Calculated properties

compound, space group, theory, calculated minimum direct band gap [eV], observed
lead(II) oxide (PbO), "P2₁3, No. 198", HSE06 hybrid DFT, 3.22, "PbO (P4/nmm): smallest direct gap 2.84 eV (300 K, optical absorption)"